HSE06+D3 gives C$_{26}$H$_{10}$F$_{2}$N$_{4}$S$_{2}$ [P$\bar{1}$] (at 2 GPa) a calculated lowest direct bandgap of 0.972 eV.
r2SCAN gives Pt$_{3}$V$_{2}$Se$_{8}$ [Pbam] an E(VB) − E(VB−1) of 0.00 eV.
HSE06 predicts that Ba$_{2}$Ta$_{6}$O$_{15}$(TeO$_{3}$)$_{2}$ [C2/m] has a calculated minimum direct energy gap of 4.46 eV, a calculated energy gap including spin-orbit interaction of 4.32 eV and a calculated direct gap E$_{g}$,dir with spin-orbit coupling included of 4.43 eV.
PBEsol gives Ni3Sn [Pmmn] a DOS within ~0.2 eV of E$_{F}$ of 0.636 states/eV per atom.
r2SCAN gives Cu$_{2}$PtO$_{5}$ [C2/c] a D(E$_{F}$) with spin-orbit interaction of 0.23 per eV per atom and a binding energy per atom relative to free atoms (SOC included) of 3.96 eV/atom.
r2SCAN+rVV10 predicts that WO$_{2}$Br$_{2}$ [Cc] has a distance to the convex hull of 0.0 meV/atom, an atomization energy per atom of 4.97 eV/atom, a mass density of 5.63 g/cm3 and an E$_{form}$ (SOC) of -1.548 eV/atom. Measurements on WO2Br2 (phase not stated) find a formation enthalpy of -170.3 kcal/mol (298 K).
r2SCAN predicts that HfZr$_{3}$Ge$_{2}$C$_{2}$ [P3m1] has a Fermi-level density of states of 0.38 per eV per atom.
MACE-MPA-0 (machine-learned potential) gives TiCr2Mn [F-43m] a volume of 12.6 Å³ per atom.
r2SCAN predicts that Cr$_{2}$Pt$_{9}$Ag [P4/mmm] has a volume of 15.1 Å³ per atom.
r2SCAN predicts that Al$_{3}$CrZr$_{24}$N$_{32}$ [I4/mmm] has a mass density of 6.29 g/cm3, a decomposition energy ΔE$_{d}$ (compound minus competing phases) of 42 meV/atom, an atomization energy per atom of 6.84 eV/atom and a total DOS at the Fermi energy of 0.16 per eV per atom.
r2SCAN gives YAg [Cmcm] (remark: elastically unstable) a stiffness matrix element C$_{11}$ of 74.3 GPa, a stiffness matrix element C$_{12}$ of 58.4 GPa, a stiffness matrix element C$_{13}$ of 51.8 GPa, a stiffness matrix element C$_{22}$ of 98.0 GPa, a stiffness matrix element C$_{23}$ of 61.6 GPa and a stiffness matrix element C$_{33}$ of 102 GPa.
HSE06 predicts that ZrTi2N [C2/m] has a DOS within ~0.4 eV of E$_{F}$ of 0.357 states/eV per atom.
r2SCAN gives the (100) face of Ca$_{3}$Ga$_{2}$Sn$_{2}$SiO$_{12}$ [I4$_{1}$/acd] (remark: may be polar) a γ$_{surf}$ of 1.65 J m⁻².
PBEsol gives YbNi$_{4}$Zn [F$\bar{4}$3m] a min. optical phonon freq. at Γ (imag. as negative) of 119.3 cm^-1.
LDA gives Pb$_{4}$SnSe$_{3}$Te$_{2}$ [R3m] (remark: doubtful: the gap is so narrow that the bands may be inverted) a CBM effective mass of 0.11 m0.
r2SCAN with spin–orbit coupling gives free holes in aragonite-type PrBO$_{3}$ a thermopower S with 1e+18 carriers/cm³ at 600 K of 722 μV K⁻¹, a thermopower S with 1e+19 carriers/cm³ at 600 K of 524 μV K⁻¹, a thermopower S with 1e+20 carriers/cm³ at 600 K of 327 μV K⁻¹ and a thermopower S with 1e+21 carriers/cm³ at 600 K of 143 μV K⁻¹.
HSE06+D3 predicts that Ga$_{2}$ScB$_{3}$N$_{6}$ [P$\bar{6}$2m] (on the lattice of Ga2AlB3N6) (remark: doubtful) has a hole eff. mass (directional harmonic avg.) of 0.961 m0.
HSE06 predicts that Mg$_{4}$SiTe$_{6}$ [Cc] has a calculated minimum direct energy gap of 1.37 eV, a calculated energy gap including spin-orbit interaction of 1.28 eV and a calculated direct gap E$_{g}$,dir with spin-orbit coupling included of 1.28 eV.
HSE06 predicts that Bi vacancy in BiSbTe3 [R3m] has a (+/3-) level relative to the valence band maximum of 0.13 eV and a (+/3-) level's depth below the conduction band minimum of 0.51 eV.
N12-SX gives the (11$\bar{2}$0) face of SrAuAs [P$\bar{6}$m2] (8.9 Å film) (remark: doubtful: this k-mesh is coarse for a metal) a CBM depth below vacuum of 2.94 eV.
r2SCAN gives Mg$_{2}$Zn$_{4}$Ga$_{3}$ [P$\bar{1}$] a closest Zn–Ga contact distance of 2.51 Å, a first-neighbor distance r(Zn–Zn) of 2.60 Å and a closest Mg–Zn contact distance of 2.81 Å.
HSE06 predicts that TiO(SeO4) [C2/c] has a calculated bandgap energy of 4.37 eV.
r2SCAN+rVV10 predicts that Y$_{6}$AuBi$_{2}$ [P$\bar{6}$2m] has a net spin moment of 0.58 μB/atom.
r2SCAN predicts that EuBi(PO$_{4}$)$_{2}$ [I$\bar{4}$m2] has an effective density of states in the valence band at 300 K of 2.5e+19 cm⁻³, a VB1–VB2 splitting in the spin channel of the VBM of 0.21 eV and an energy separation between the spin-up and spin-down valence-band maxima of 0.16 eV.
HSE06+D3 gives EuCdGeSe$_{4}$ [Ama2] a calculated minimum direct energy gap of 1.58 eV. In the lab, it shows a band gap of 2.25 eV.
SevenNet-l3i5 (machine-learned potential) gives AlGaB$_{4}$ [Immm] a volume of 9.0 Å³ per atom.
HSE06 with spin–orbit coupling gives free holes in CuNbO$_{3}$ [P2$_{1}$/c] a thermopower S with 1e+18 carriers/cm³ at 900 K of 820 μV K⁻¹, a thermopower S with 1e+19 carriers/cm³ at 900 K of 622 μV K⁻¹, a thermopower S with 1e+20 carriers/cm³ at 900 K of 424 μV K⁻¹ and a thermopower S with 1e+21 carriers/cm³ at 900 K of 226 μV K⁻¹.
r2SCAN+U predicts that the (001) face of Ba$_{3}$Ce$_{2}$(CO$_{3}$)$_{5}$F$_{2}$ [C2/m] (outermost layer 2 O, subsurface BaC, from the bulk band edges) has a CBM depth below vacuum of 1.56 eV.
HSE06 with spin–orbit coupling gives electrons in Ca2NI [P63/mmc] a thermopower S with 1e+18 carriers/cm³ at 600 K of -649 μV K⁻¹, a thermopower S with 1e+19 carriers/cm³ at 600 K of -451 μV K⁻¹, a thermopower S with 1e+20 carriers/cm³ at 600 K of -258 μV K⁻¹ and a thermopower S with 1e+21 carriers/cm³ at 600 K of -97 μV K⁻¹.
r2SCAN with HSE06 band edges gives substitutional lithium on the zinc site in BaZn(BO$_{3}$)F [P$\bar{6}$] (in the growth that favours it most) (remark: further charges may be stable) a defect formation energy of the 0 charge state for E$_{F}$ at the valence band edge of 1.47 eV and a defect formation energy of the -1 charge state for E$_{F}$ at the valence band edge of 3.08 eV.
TASK gives ScZrNO$_{2}$ [Imma] an optical absorption threshold at 10 per micron of 3.138 eV, a R at 589 nm of 19.55 %, a real part of the complex refractive index at 589 nm of 2.581, an extinction coefficient at 589 nm of 0.095, a real part of the complex refractive index at 193 nm of 1.945 and an extinction coefficient at 193 nm of 0.977.
r2SCAN+U predicts that ScGaCr$_{2}$O$_{6}$ [R3] has a shear modulus G of 106 GPa, an E of 274 GPa, a Poisson's ratio of 0.29, a mass density of 5.14 g/cm3, a K of 220 GPa and a universal anisotropy factor A$_{U}$ of 0.10.